Calculated properties

## Bi7O5F11 (C2), on the r2SCAN structure
QSGW with the vertex results
calculated band-gap energy: 6.84 eV
expt.: band gap = 4.05 eV (UV-vis diffuse reflectance)

## chalcopyrite CdSnAs2 (I-42d, No. 122)
r2SCAN results
crystal density: 5.57 g/cm³
crystal binding energy relative to isolated atoms: 2.72 eV per atom
electronic DOS g(EF): 0.001 per eV per atom
expt.: density = 5.72 g/cm³ (chalcopyrite)

## FeCo2AuN (P4/mmm)
r2SCAN results
occupation n_3d per Fe atom: 6.5
normalized first moment of the occupied Fe 3d projected density of states about EF: -3.47 eV
occupation n_3d per Co atom: 7.7
normalized first moment of the occupied Co 3d projected density of states about EF: -2.51 eV
occupation n_5d per Au atom: 9.7
normalized first moment of the occupied Au 5d projected density of states about EF: -5.26 eV

## Y3Ni4Ga4 (Immm, No. 71)
r2SCAN results
density of states at the Fermi level: 0.66 per eV per atom

## Li4O (P-3m1)
r2SCAN results
mean atomic volume: 13.5 Å³/atom

## Ca2AuP (Fm-3m, No. 225)
r2SCAN results
shear modulus μ: 33.5 GPa
elastic modulus (E): 84.5 GPa
Poisson's ratio ν: 0.26
crystal density: 5.66 g/cm³
bulk modulus B: 59.1 GPa
universal anisotropy factor AU: 1.1

## MgZn2Ti2Nb2O12 (R-3), start: r²SCAN
G0W0@r2SCAN results
smallest vertical quasi-particle gap at the G₀W₀ level with an r²SCAN reference: 5.36 eV
smallest vertical gap minus band gap by single-shot GW on r2SCAN orbitals: 0.06 eV

## La12Cu11CoO36 (P-1, No. 2)
HSE06 results
remark: the magnetic order is undecided
net magnetic moment μ: 0.03 μB per atom

## Y6NbO12 (R-3, No. 148)
r2SCAN shifted to the HSE06 gap results
calculated optical absorption onset relative to Eg: 0.04 eV
lowest photon energy with direct absorption coefficient α_dir ≥ 10 μm⁻¹: 1.84 eV
ideal solar cell efficiency for a 0.5 μm thick absorber with direct absorption only: 27.3 %

## amorphous Co63B19Fe13Cr5
r2SCAN results
remark: a learned potential made the glass
volumetric mass density: 8.06 g/cm³

## SrRuTaO6 (P312)
r2SCAN results
shear modulus μ: 45.4 GPa
elastic modulus (E): 119 GPa
Poisson's ratio ν: 0.31
crystal density: 6.08 g/cm³
bulk modulus B: 93.5 GPa
universal anisotropy factor AU: 1.1

## MnIn2 (P4/mmm, No. 123)
r2SCAN results
lowest zone-center optical phonon frequency (negative if imaginary): 67.58 cm⁻¹